Calculations on ε-I$_4$Te with DFT (PBE) yield an energy of formation of -0.12 eV per atom. As measured, I4Te (phase not stated) has a formation enthalpy of -41.1 kJ/mol (average from literature data).
Calculations on rhombohedral BrFr$_2$H in R-3m with r²SCAN+rVV10 shifted to the HSE06 gap yield a refractive index at long wavelengths of 1.71, an electronic permittivity of 2.93, a refractive index at 589 nm of 1.75, a birefringence at long wavelengths of 0.012, a birefringence at 589 nm of 0.015 and a Abbe number of 23.
Calculations on cubic Ba$_3$NaS$_3$Si in I-43m with DFT (r2SCAN) yield a net moment of 0.00 μB per atom.
With DFT (r2SCAN), we obtain for orthorhombic C$_3$Ta$_2$Ti in Immm a bulk modulus of 315 GPa.
With r²SCAN+U+rVV10, we obtain for monoclinic Cl$_6$NiU in C2/m an energy of formation of -1.64 eV per atom.
Calculations on LiBeSb in P63mc with DFT (r2SCAN) yield a volume of 16.9 Å³ per atom. Experiment gives it a volume of 16.78 Å³/atom (diffraction).
With HSE06 + SOC, we obtain for valence-band holes in triclinic SSe$_3$Sn$_2$ in P-1 a Seebeck coefficient at 900 K (doping 1e+18 per cm³) of 409 μV/K, a Seebeck coefficient at 900 K (doping 1e+19 per cm³) of 578 μV/K, a Seebeck coefficient at 900 K (doping 1e+20 per cm³) of 385 μV/K and a Seebeck coefficient at 900 K (doping 1e+21 per cm³) of 190 μV/K.
Calculations on BaZrP2O8 in P-3m1 with DFT (r2SCAN) (remark: without LO-TO splitting) yield a top optical phonon of 1207 cm⁻¹.
With r²SCAN+rVV10 shifted to the HSE06 gap, we obtain for TlAgTcCl6 in P-31c a theoretical onset above band gap of 0.09 eV, an onset of direct absorption at 10 per μm of 2.46 eV, a direct absorption at 589 nm of 0.00 per μm and an efficiency of an ideal solar cell 0.5 μm thick by direct absorption of 14.6 %.
Calculations on orthorhombic Ag$_2$S$_2$SnTe in Cmc2$_1$ with hybrid DFT (HSE06) yield a volume of 27.6 Å³ per atom.
With r²SCAN+rVV10 with HSE06 band edges, we obtain for interstitial H in Cu2MoS4 in P-42m (in the growth that favours it most) a formation energy with Fermi level in mid gap of 1.42 eV.
Calculations on orthorhombic Mg$_2$S$_3$SeZn$_2$ in Pmm2 with DFT (PBEsol) yield a shear modulus (Hill average) of 22.97 GPa, a Young's modulus (Hill average) of 61.61 GPa, a Poisson's ratio (Hill average) of 0.341, a longitudinal speed of sound in a polycrystal of 5.289 km/s, a transverse speed of sound in a polycrystal of 2.599 km/s and an elastic Debye temperature of 311.8 K.
Calculations on SrAu2GeSe2S2 in C2 with r²SCAN+rVV10 yield a nearest neighbours (Ge–S) of 2.25 Å, a nearest neighbours (Au–S) of 2.33 Å, a nearest neighbours (Ge–Se) of 2.38 Å, a nearest neighbours (Au–Se) of 2.44 Å and a nearest neighbours (Sr–S) of 3.03 Å.
With r²SCAN+rVV10, we obtain for C$_{64}$Si$_{36}$ glass (mass density 2.043 g cm⁻³) (remark: a learned potential made the glass) a harmonic heat capacity (500 K) of 1.06 J/(g K) and a harmonic heat capacity (600 K) of 1.14 J/(g K).
Calculations on trigonal Cd$_2$MgSe$_3$ in P-3m1 with MS0 yield an energy of formation of -0.74 eV per atom.
With r²SCAN+U, we obtain for rhombohedral BiMnO$_3$ in R3 a shear modulus of 51 GPa and a Young's modulus of 134 GPa.
Calculations on tetragonal FeRh$_2$Zr$_3$ in P4/mmm with DFT (r2SCAN) yield a colour CIELAB (L*) of 76, a colour CIELAB (a*) of 1, a colour CIELAB (b*) of 5 and a colour CIELAB (C*) of 5.
With DFT (r2SCAN), we obtain for hexagonal InMgPt in P-62m a unscreened plasma energy of free electrons of 5.72 eV, a least unscreened plasma energy over polarisations of 4.86 eV, a lowest plasmon of 12.42 eV, a plasmonic quality −ε1/ε2 at 633 nm of 1.0, a sunlight absorbed by an opaque piece of 27 % and a daylight through a 10 nm film of 26 %.
With DFT (r2SCAN), we obtain for tetragonal CFeNiSc$_2$ in P4/mmm a unscreened plasma energy of free electrons of 3.50 eV, a least unscreened plasma energy over polarisations of 2.80 eV, a lowest plasmon of 8.85 eV, a sunlight absorbed by an opaque piece of 47 %, a daylight through a 10 nm film of 29 % and a width of hyperbolic range of 0.00 eV.
With r²SCAN+rVV10, we obtain for rhombohedral As$_{12}$Sn$_3$Sr$_{14}$ in R3 a bulk modulus of 43 GPa.
With hybrid DFT (HSE06), we obtain for Mg2InSbN4 in Pmn21 a net moment of 0.00 μB per atom.
Calculations on an O vacancy in orthorhombic GaMgO$_4$Sc in Imma (Wyck. 8h, x/a = 0, y/b = 0.01, z/c = 0.25, allowed chemical potentials that minimize the defect's E$_f$) with r²SCAN with HSE06 band edges (remark: further charges may be stable) yield a formation energy with Fermi level at valence band top (charge +2) of -3.83 eV, a formation energy with Fermi level at valence band top (charge +1) of -0.94 eV and a formation energy with Fermi level at valence band top (charge 0) of 2.01 eV.
Calculations on tetragonal Pt$_2$RhSc in P4/mmm (+1% strain applied along the [100] axis) with HISS yield a lowest optical phonon at the zone centre (negative if imaginary) of 125.6 cm⁻¹.
With r²SCAN+rVV10 with HSE06 band edges, we obtain for O incorporated on the N sublattice in monoclinic C$_6$H$_5$Cu$_2$N$_5$ in P2$_1$/c (4e (0.29, 0.06, 0.78), μ$_i$ from equilibrium with the host's decomposition phases) (remark: further charges may be stable) a formation energy with Fermi level at valence band top (charge +1) of -0.07 eV, a formation energy with Fermi level at valence band top (charge 0) of 1.94 eV and a formation energy with Fermi level at valence band top (charge -1) of 5.52 eV.